Measured properties

compound	unit-cell volume (measured)
C11H11NO5Sr (P31, Z = 3, 243 K, diffraction)	958.6 Å³, or 11.02 Å³ per atom
C8H5Fe2O6S2 (P-1, Z = 2, 293 K, diffraction)	678.2 Å³, or 14.74 Å³ per atom